composition & method & unit cell volume [Å³] \\
\hline
Ta5Ge3 (α, I4/mcm, 32 atoms per cell) & experiment & 523 \\
ErS (Fm-3m, 8 atoms per cell, diffraction) & experiment & 161.2 \\
V2O5 (Pmn21, Z = 2, diffraction) & experiment & 180.7 \\
CuH6C3S3I (P-1, Z = 2, 293 K, diffraction) & experiment & 433.6 \\
CaIr2 (C15, Fd-3m, Z = 8) & experiment & 429.5 \\
Ca5(PO4)3F (fluorapatite, P63/m, Z = 2, single crystal, flux-grown, near stoichiometric) & experiment & 523.2 \\
RbBr (Fm-3m, Z = 4, diffraction) & experiment & 325.2 \\
Zn2Hg2OF6 (Fd-3m, 88 atoms per cell, diffraction) & experiment & 1103 \\